First-principles data

rev-vdW-DF2 gives CsAs4O6F (#6) a formation energy of -1.4 eV/atom.
DFT (r2SCAN) predicts that zincblende ZnS has a formation energy of -1.0 eV/atom. In experiments on ZnS (F-43m), the formation enthalpy is -206 kJ/mol (298 K, thermochemical tables).
DFT (r2SCAN) predicts that ellisite (Tl3AsS3) (#160) has a formation energy of -0.4 eV/atom.
r²SCAN+rVV10 predicts that intermetallic Pt6HgIn5 (#189) has a formation energy of -0.5 eV/atom.
DFT (r2SCAN) predicts that magnesium aluminum hafnium nitride (MgAl2HfN4) (#166) has a formation energy of -1.5 eV/atom.
DFT (r2SCAN) gives BaLa2BeO5 (I4/mcm) a formation energy of -3.3 eV/atom.
DFT (r2SCAN) predicts that vanadium tungsten carbide (VW3C4) (#160) has a formation energy of -0.2 eV/atom.
r²SCAN+rVV10 gives K2GaAlSi2 (P-4m2) a formation energy of -0.1 eV/atom.
DFT (r2SCAN) gives PtGeSe (#198) a formation energy of -0.6 eV/atom.
DFT (r2SCAN) predicts that Cs2SrGeO4 (#31) has a formation energy of -2.2 eV/atom.
DFT (r2SCAN) gives AgGaSiSe4 (#7) a formation energy of -0.5 eV/atom.
r²SCAN+rVV10 gives Sc2NBr2 (P-3m1) a formation energy of -2.0 eV/atom.
DFT (r2SCAN) predicts that Ga2GeO5 (#15) has a formation energy of -2.0 eV/atom.
r²SCAN+rVV10 gives CsPbOF (P4/nmm) a formation energy of -2.0 eV/atom.
DFT (r2SCAN) predicts that KBaIrH6 (F-43m) has a formation energy of -0.6 eV/atom.
DFT (PBE) predicts that Ba2Hf2Bi3Br3 (P-6m2) has a formation energy of -1.0 eV/atom.
DFT (PBE) gives intermetallic BaLi5 (#191) a formation energy of 0.0 eV/atom.
DFT (r2SCAN) gives BaSn2P2 (P42mc) a formation energy of -0.6 eV/atom.
vdW-DF-cx predicts that Mo2CClF (#156) has a formation energy of -0.8 eV/atom.
DFT (PBEsol) predicts that CsCdSb(SO4)3 (#173) has a formation energy of -1.5 eV/atom.
DFT (PBEsol) gives rocksalt LaTe (#225) a formation energy of -1.6 eV/atom. Experimentally, it has a formation enthalpy of -279.2 kJ/mol (298 K, Knudsen effusion mass spectrometry).
r²SCAN+rVV10 predicts that lithium silver gold telluride (LiAg2AuTe2) (#98) has a formation energy of -0.3 eV/atom.
DFT (PBEsol) predicts that ZrNbC2 (R-3m) has a formation energy of -0.8 eV/atom.
DFT (r2SCAN) gives CsTiBO4 (Imm2) a formation energy of -2.8 eV/atom.
r²SCAN+rVV10 gives Li3AgGe (P-6m2) a formation energy of -0.3 eV/atom.
DFT (PBEsol) gives YBi2O4F (#123) a formation energy of -2.2 eV/atom.
r²SCAN+rVV10 gives α-B2O3 (P3121) (no spin) a formation energy of -2.6 eV/atom. When B2O3 (hexagonal, P3121) is measured, the formation enthalpy is -1272.8 kJ/mol (298 K).
DFT (r2SCAN) predicts that calcium rhodium hydride (Ca2RhH5) (#107) has a formation energy of -0.7 eV/atom.
r²SCAN+rVV10 predicts that lithium tin tantalum sulfide (LiSnTa2S4) (#166) has a formation energy of -1.2 eV/atom.
DFT (r2SCAN) gives lithium copper cadmium sulfide (LiCuCdS2) (#156) a formation energy of -0.8 eV/atom.
MS2 predicts that zirconium tantalum carbide (ZrTa3C4) (#47) (remark: doubtful: it includes the strain energy of another functional's geometry) has a formation energy of -0.7 eV/atom.
r²SCAN+rVV10 gives CsI2O5F (#8) a formation energy of -0.9 eV/atom.